Simulation summary

Ru5PdAl6 in Immm by r2SCAN meta-GGA -> superconducting critical temperature T_c at μ* = 0.10 0.00 K, superconducting critical temperature T_c at μ* = 0.16 0.00 K
Y2NiIn8 in No. 123 by r2SCAN meta-GGA -> electrical resistivity along the a axis at 300 K 14 uOhm cm, c-axis resistivity at 300 K 32 uOhm cm
Ca2GaSbSe5 in No. 36, T/K = 300 by r²SCAN+rVV10 -> median free path ℓ of the phonons that carry heat 7.9 nm, median group velocity of heat-carrying phonons 1.7 km/s, median relaxation time of heat-carrying phonons 4.1 ps
KBr(100)/Te(10-10) by r²SCAN+rVV10 -> ideal work of separation 0.21 J m-2, shortest interatomic distance across the interface 3.49 Å, interface dipole (ID) -0.45 eV
B1 scandium monophosphide by DFT (PBEsol) -> ΔH_f -1.56 eV/atom; vs experimental value: formation enthalpy = -343 kJ/mol (298 K, Knudsen effusion at 1767-2209 K)
monoclinic hafnium dioxide in No. 14, defect pair of a vacancy on the oxygen sublattice and a vacancy on the hafnium sublattice by HSE06 hybrid DFT -> trap level E_t − E_v (2−/3−) 5.14 eV, trap depth E_c − E_t (2−/3−) 0.54 eV
TlCo2O4 in No. 10 by r²SCAN+U -> distance to the convex hull 163 meV per atom, calculated density 7.09 g/cc, ΔE_f with SOC -0.975 eV/atom
NiOF3 in No. 2 by r²SCAN+U+rVV10 -> separation of the two highest valence bands in the VBM spin channel 0.01 eV
YPd2In2 in No. 11 by r2SCAN meta-GGA -> N(E_F) 0.35 per eV per atom
kieserite-type H2NiSeO5 by WC -> largest on-site spin moment 1.618 μB
GaxRu1−xSb (x = 0.867) in No. 216, configurationally random alloy by r²SCAN+rVV10 -> mean Ga–Sb NN distance 2.65 Å, mean Ru–Sb NN distance 2.53 Å
ScPdAgGa in F-43m by r2SCAN meta-GGA -> number of 4s electrons per gallium atom in filled states 1.3, centroid of the occupied Ga 4s PDOS (E_F = 0) -6.84 eV, number of 4p electrons per gallium atom in filled states 2.7, centroid of the occupied Ga 4p PDOS (E_F = 0) -2.89 eV
(11-20) CuSbS3 surface in No. 148, terminated by S over 2 S and Cu2Sb2, from the bulk band edges by r²SCAN+rVV10 -> surface ionization potential 5.81 eV
CuGaS2(110)/Y2SiO5(20-1) by r²SCAN+rVV10 -> ideal work of separation 0.780 J m-2, shortest interatomic distance across the interface 1.84 Å, interface dipole (ID) 1.60 eV
3R-LaCuO2, biaxially strained by +1.5% in the (11-20) plane by DFT (PBEsol) -> ΔE vs. the undeformed cell 4.772 meV per atom, average in-plane stress (tensile positive) 2.854 GPa
TlInSe in No. 12 by OFR2 -> density of electronic states g(E) within roughly 0.2 eV on either side of the Fermi level 0.168 states/eV per atom